Simulation summary

r2SCAN gives aluminum hydride (Pnnm, orthorhombic) (temperature: 300 K) a κL of 15 W/m·K, a lattice thermal conductivity κ_pure of isotopically pure material of 15 W/m·K, a polycrystalline lattice thermal conductivity (100 nm grain size) of 8.6 W/m·K, a lattice thermal diffusivity (D_lat) of 8.5 mm²/s, a volumetric heat capacity at constant volume of 1.74 MJ/(m³ K) and a Cv-weighted anharmonic phonon linewidth as % of frequency of 2.8. r²SCAN+rVV10 predicts that MnCuCaTe3 (P21/m, monoclinic) (temperature: 300 K) (remark: metallic, and in good metals electrons carry most of the heat; the lattice part leaves out scattering by electrons, so may be too high) has a κph ∥ a of 0.70 W/m·K, a phonon thermal conductivity along b of 1.6 W/m·K and a c-axis phonon thermal conductivity kph of 0.76 W/m·K. r2SCAN gives orthorhombic bismuth vanadate (temperature: 300 K) a κL of 1.3 W/m·K, a lattice thermal conductivity κ_pure of isotopically pure material of 1.4 W/m·K, a polycrystalline lattice thermal conductivity (100 nm grain size) of 1.3 W/m·K, a lattice thermal diffusivity (D_lat) of 0.56 mm²/s, a volumetric heat capacity at constant volume of 2.39 MJ/(m³ K) and a Cv-weighted anharmonic phonon linewidth as % of frequency of 5.7. In experiments on BiVO4 (C2/c), the thermal conductivity is 1.74 W/(m K) (polycrystal, 96% dense, 295 K, laser flash diffusivity with DSC heat capacity). r²SCAN+U predicts that BaSr2CoO5 (I4/mcm) (at 300 K) has a κL of 2.1 W/m·K, a lattice thermal conductivity κ_pure of isotopically pure material of 2.1 W/m·K, a polycrystalline lattice thermal conductivity (100 nm grain size) of 1.8 W/m·K, a lattice thermal diffusivity (D_lat) of 0.90 mm²/s, a volumetric heat capacity at constant volume of 2.29 MJ/(m³ K) and a Cv-weighted anharmonic phonon linewidth as % of frequency of 3.3. r2SCAN gives CsCl-type InRh (temperature: 600 K) (remark: metallic, and in good metals electrons carry most of the heat; the lattice part leaves out scattering by electrons, so may be too high) a κL of 4.1 W/m·K, a lattice thermal conductivity κ_pure of isotopically pure material of 4.1 W/m·K, a polycrystalline lattice thermal conductivity (100 nm grain size) of 3.5 W/m·K, a lattice thermal diffusivity (D_lat) of 1.6 mm²/s, a volumetric heat capacity at constant volume of 2.49 MJ/(m³ K) and a Cv-weighted anharmonic phonon linewidth as % of frequency of 3.3. r2SCAN gives Mg2GaTaN4 (Pmn21) (at 600 K) a κL of 21 W/m·K, a lattice thermal conductivity κ_pure of isotopically pure material of 21 W/m·K, a polycrystalline lattice thermal conductivity (100 nm grain size) of 10 W/m·K, a lattice thermal diffusivity (D_lat) of 7.0 mm²/s, a volumetric heat capacity at constant volume of 2.97 MJ/(m³ K) and a Cv-weighted anharmonic phonon linewidth as % of frequency of 1.3. r²SCAN+rVV10 gives ZnBeTe2 (Pmn21) (at 300 K) a κL of 17 W/m·K, a lattice thermal conductivity κ_pure of isotopically pure material of 18 W/m·K, a polycrystalline lattice thermal conductivity (100 nm grain size) of 7.1 W/m·K, a lattice thermal diffusivity (D_lat) of 11 mm²/s, a volumetric heat capacity at constant volume of 1.49 MJ/(m³ K) and a Cv-weighted anharmonic phonon linewidth as % of frequency of 0.62. r²SCAN+U predicts that Ni9O10 (P-1, triclinic) (temperature: 300 K) has a κL of 12 W/m·K, a lattice thermal conductivity κ_pure of isotopically pure material of 12 W/m·K, a polycrystalline lattice thermal conductivity (100 nm grain size) of 7.4 W/m·K, a lattice thermal diffusivity (D_lat) of 3.5 mm²/s, a volumetric heat capacity at constant volume of 3.48 MJ/(m³ K) and a Cv-weighted anharmonic phonon linewidth as % of frequency of 1.4. r2SCAN predicts that orthorhombic NiGe (Pnma) (at 600 K) (remark: metallic, and in good metals electrons carry most of the heat; by r2SCAN, their part is 67 W/(m K) at 300 K; the lattice part leaves out scattering by electrons, so may be too high) has a κph ∥ a of 4.1 W/m·K, a phonon thermal conductivity along b of 3.1 W/m·K and a c-axis phonon thermal conductivity kph of 3.2 W/m·K. r²SCAN+U gives hexagonal perovskite WCr2Ba3O9 (temperature: 600 K) a κph ∥ a of 3.1 W/m·K, a phonon thermal conductivity along b of 3.1 W/m·K and a c-axis phonon thermal conductivity kph of 3.6 W/m·K. r2SCAN predicts that Zn3P2S8 (P-4n2, tetragonal) (temperature: 600 K) has a κph ∥ a of 1.9 W/m·K, a phonon thermal conductivity along b of 1.9 W/m·K and a c-axis phonon thermal conductivity kph of 2.6 W/m·K. r2SCAN predicts that Rh2CaO4 (Pnma, orthorhombic) (temperature: 600 K) has a κph ∥ a of 3.5 W/m·K, a phonon thermal conductivity along b of 10 W/m·K and a c-axis phonon thermal conductivity kph of 4.8 W/m·K.